r²SCAN+rVV10 predicts that In2Pb3Se3Cl2 (space group R3m) has an atomic volume of 29.9 Å³ per atom.
r²SCAN+U gives Mn2Tm2O7 (space group Fd-3m) an atomic volume of 10.7 Å³ per atom.
When SiC (F-43m) is measured, the electron mass is 0.32 m_e (3C, conductivity). revTPSS predicts that 3C-SiC has a CBM effective mass of 0.28 m_e.
When GaLiO2 (orthorhombic, Pna21) is measured, the band gap is 5.6 eV. GW (G0W0 from PBE) gives α-GaLiO2 a calculated minimum direct band gap of 6.355 eV.
DFT-HSE06 gives AcLuO3 (space group R-3c) a heat of formation of -3.53 eV/atom.
DFT-r2SCAN gives TlK3F4 (space group Pm-3m) a heat of formation of -2.65 eV/atom.
DFT-r2SCAN predicts that ZrTiO4 (space group Pnc2) has an optical permittivity ε_opt of 5.44, a minimum optical phonon frequency at q = 0 of 115 cm-1, a highest phonon frequency at Γ with the non-analytical term correction of 824 cm-1 and a mean wavenumber of the polar vibrational modes of 177 cm-1.
r²SCAN+rVV10 predicts that CsCu4S3 (space group P4/mmm) has a calculated E_g of 0.00 eV.
DFT-r2SCAN predicts that InHgLu (space group P63mc) has a heat of formation of -0.47 eV/atom.
r²SCAN+rVV10 gives Pb2BaS3 (space group Cmcm) an effective hole mass m_h* along the direction of largest mass of 0.66 m_e, an energy separation to the next band at the valence band maximum of 0.03 eV, a minimum interband spacing to the next-higher band over near-edge electron states of 0.00 eV, a minimum energy spacing between the highest and second-highest valence bands near the band edge of 0.00 eV, an absolute CBM offset between spin channels of 0.00 eV and an absolute VBM offset between spin channels of 0.00 eV.
As measured, Li2SeO4·H2O (P21) has a formation enthalpy of -1419 kJ/mol for Li2H2SeO5 (298.15 K, National Bureau of Standards evaluation of thermochemical measurements). DFT-r2SCAN predicts that Li2SeO4·H2O (space group P21) has a heat of formation of -1.41 eV/atom.
DFT-HSE06 gives Rb3AuPb4H2 (space group P-4m2) a calculated E_g of 0.07 eV.
DFT-PBEsol predicts that NiLiBC (space group P4/nmm) (keeping the YNiBC lattice) has an average nearest-neighbor distance of 1.781 Å and a ⟨d_NN⟩ (Li site, 5-fold coordination) of 2.472 Å.
r²SCAN+rVV10 gives La4O4TeS (space group P4/mmm) a heat of formation of -3.37 eV/atom.
optB88-vdW gives a 2D sheet of BN (space group P-6m2) (2 layers thick) a cleavage energy of 0.57 J/m^2.
PBEsol+DMFT at 600 K, paramagnetic gives TaMn2LaO6 (space group P42/n) (double counting: following, kelvin: 600) a paramagnetic bandgap E_g calculated with DMFT of 3.1 eV, a largest screened local moment along one axis from paramagnetic DMFT of 4.8 Bohr magnetons and a largest unscreened (instantaneous) local moment along one axis within DMFT of 4.85 Bohr magnetons.
DD-r²SCANH with spin-orbit coupling predicts that LaCs3I4Br2 (space group P42/m) has a smallest vertical gap relative to the band gap E_g, both from DD-r2SCANH of 0.00 eV.
DFT-r2SCAN gives GaCo4Mn2Si (space group P4/mmm) a calculated E_g of 0.00 eV.
DFT-PBE predicts that Si2CGe (space group P3m1) has an atomic volume of 15.6 Å³ per atom.
r²SCAN+rVV10 predicts that ZnLuCsTe3 (space group Cmcm) has an atomic volume of 34.7 Å³ per atom.
r²SCAN+rVV10 gives TaSiCl8 (space group C2/m) a density of 3.08 g/cm^3, an energy above the convex hull of competing phases of 15 meV per atom and a cohesive energy (E_coh) of 3.92 eV/atom.
DFT-r2SCAN predicts that Co2FeSc (space group Fm-3m) has a density of 6.84 g/cm^3, a cohesive energy (E_coh) of 4.73 eV/atom and a D(E_F) of 0.26 per eV per atom.
In experiments on FeF2 (rutile, P42/mnm), the density is 4.28 g/cm³. r²SCAN+U gives FeF2 (space group C2/m) a density of 4.09 g/cm^3 and an energy above the convex hull of competing phases of 39 meV per atom.
optB86b-vdW gives a sheet of SnGeRhVTe6 (remark: doubtful) a workfunction of 4.90 eV.